Calculated properties

La3Mg2Au3Tl intermetallic (space group Amm2, No. 38) by DFT (r2SCAN) → Fermi-level DOS including spin-orbit effects 0.66 per eV per atom
molybdenum oxide MoO3 (space group P4/nmm, No. 129) by DFT (r2SCAN) → elastic stiffness C11 296 GPa, elastic stiffness C12 148 GPa, elastic stiffness C13 58.6 GPa, elastic stiffness C33 82.5 GPa, elastic stiffness C44 42.5 GPa, elastic stiffness C66 235 GPa
LaPdAl3 (space group I4mm) by DFT (r2SCAN) → imaginary dielectric function ε2 (interband only) at 3 eV 12, imaginary dielectric function ε2 (interband only) at 5 eV 9.2
La(0001) (P63/mmc) on a Pd2Si(0001) (P-62m) substrate by r2SCAN+rVV10 → ideal work of separation 3.14 J/m^2, minimum atom–atom distance between film and substrate 2.99 Å, Φ(La) − Φ(Pd2Si) -1.15 eV
lithium beryllium phosphide LiBeP (space group P4/nmm, No. 129), phosphorus self-interstitial (P_i) by r2SCAN with HSE06 band edges → zero-phonon transition energy for hole capture by the q = 0 defect 0.91 eV, lattice reorganization energy λ (h⁺ capture, initial q = 0) 1.11 eV
barium lanthanum iron oxide Ba2LaFe3O8 (space group P4/mmm, No. 123) by hybrid DFT (HSE06) → highest Fe on-site moment magnitude within atom-centered spheres 3.94 μ_B, highest O on-site moment magnitude within atom-centered spheres 0.19 μ_B
La3Cu2Sn4 intermetallic (space group C2/m, No. 12) by DFT (r2SCAN) → B0 67 GPa
potassium titanium hydride K2TiH6 (space group P-62m, No. 189) by DFT-PBEsol → hole effective mass (harmonic mean over directions) 2.861 m_e, modulus of rigidity (Hill average) 26.65 GPa, VRH Young's modulus 65.70 GPa, C11 77.27 GPa, C12 27.27 GPa
LaBi2O4Br (space group P4/mmm, No. 123) by DFT (r2SCAN) → nearest-neighbour bond length d(Bi–O) 2.25 Å, nearest-neighbour bond length d(La–O) 2.50 Å, nearest-neighbour bond length d(Bi–Br) 3.52 Å
MgB2O4 (space group C2/c, No. 15), n-type carriers by r2SCAN with spin–orbit coupling → maximum power factor divided by relaxation time at 300 K 3.3 ×10¹⁰ W/(m K² s), maximum power factor divided by relaxation time at 600 K 9.0 ×10¹⁰ W/(m K² s), maximum power factor divided by relaxation time at 900 K 16 ×10¹⁰ W/(m K² s)
rubidium calcium bromide RbCaBr3 (space group Pnma, No. 62), free holes by r2SCAN with spin–orbit coupling → Seebeck coefficient S at T = 600 K and doping concentration 1e+18 cm⁻³ 758 uV/K, Seebeck coefficient S at T = 600 K and doping concentration 1e+19 cm⁻³ 560 uV/K, Seebeck coefficient S at T = 600 K and doping concentration 1e+20 cm⁻³ 363 uV/K, Seebeck coefficient S at T = 600 K and doping concentration 1e+21 cm⁻³ 176 uV/K
KYbSiS4 (space group P21, No. 4), T/K = 300 by DFT (r2SCAN) → κ_lat 1.0 W/mK, lattice contribution to thermal conductivity in the isotopically pure limit 1.0 W/mK, phonon thermal conductivity κph in grains of size 100 nm 0.79 W/mK, phononic thermal diffusivity 0.70 mm²/s, volumetric heat capacity at constant volume 1.49 MJ/(m³ K), Cv-weighted anharmonic phonon linewidth as % of frequency 3.2
gallium aluminum fluoride GaAlF6 (space group R-3, No. 148), vacancy on the gallium sublattice (V_Ga), defect formation energy minimized over growth conditions by r2SCAN with HSE06 band edges → formation energy for EF in the middle of the band gap 3.80 eV
HoIr2 intermetallic (space group Fd-3m, No. 227), (100) slab, top layer a half layer of Ho, then 2 Ir by DFT (r2SCAN) → work function 3.89 eV
C12H10Dy2O16 (space group P-1), S on O's site, site 2i at 0.19 0.44 0.43, in equilibrium with the phases into which the crystal would decompose by r2SCAN+rVV10 with HSE06 band edges → formation energy for EF in the middle of the band gap 1.20 eV
CePdHg (space group P-62m) by DFT (r2SCAN) → magnitude of ms(Ce) with SOC 0.90 μ_B
Ti7Bi3 intermetallic (space group C2/m, No. 12) by DFT (r2SCAN) → DOS at EF 0.71 per eV per atom
Fe6Rh5Pt intermetallic (space group P2/m, No. 10) by DFT (r2SCAN) → average Bader charge of Fe 0.70 e, average Bader charge of Rh -0.63 e, average Bader charge of Pt -1.05 e
barium tantalum molybdenum nitride Ba2TaMoN5 (space group Cmc21, No. 36), T/K = 300 by DFT (r2SCAN) → intragrain lattice thermal conductivity along a for a grain size of 100 nm 4.9 W/mK, intragranular κ_lat along the b axis (grain size 100 nm) 1.0 W/mK, intragranular κ_lat along the c axis (grain size 100 nm) 1.3 W/mK
Ba2TiSi2O8(100) (P4bm) covered by GdTaO4(001) (P2/c) by r2SCAN+rVV10 with HSE06 band edges (remark: 4f levels left out) → Ev(GdTaO4) - Ev(Ba2TiSi2O8) 0.67 eV, Ec(GdTaO4) - Ec(Ba2TiSi2O8) 0.41 eV
rutile MnF2 by MS2 → G (polycrystalline average) 27.4 GPa, polycrystalline elastic modulus E 74.8 GPa, isotropic Poisson's ratio 0.366, C11 104 GPa, C12 84.9 GPa, C13 78.0 GPa; vs experiment: shear modulus 29.99 GPa (rutile, 293 K, Hill average of single-crystal constants, pulse ultrasonic), Poisson's ratio 0.346 (rutile, 298 K, Hill average from single-crystal elastic constants, ultrasonic pulse), C11 100.2 GPa (rutile, single crystal, resonance frequency), C12 79.7 GPa (295 K, average of earlier room-temperature measurements), C13 72.6 GPa (single crystal, 200 K, ultrasonic velocity)
calcium iron arsenide CaFe2As2 (space group I4/mmm, No. 139) by DFT (r2SCAN) → Ca-projected mean phonon frequency 126 cm^-1, Fe-projected mean phonon frequency 192 cm^-1, As-projected mean phonon frequency 159 cm^-1
I4/mmm Dy2O2Te(102) on I-42m Ag2BaGeS4(110) by r2SCAN+rVV10 with HSE06 band edges (remark: 4f levels left out) → Ev(Dy2O2Te) - Ev(Ag2BaGeS4) 0.01 eV, Ec(Dy2O2Te) - Ec(Ag2BaGeS4) 0.05 eV
amorphous MgAl2O4, interstitial N, mean over sites, Fermi level at the valence band's top, against N2 molecules by DFT (r2SCAN) (remark: the same calculation in HSE06 failed its lab check; a learned potential made the glass) → formation energy of the +1 charge state 2.60 eV, formation energy of the 0 charge state 3.96 eV, formation energy of the -1 charge state 5.56 eV, formation energy of the -2 charge state 7.90 eV, formation energy of the -3 charge state 10.25 eV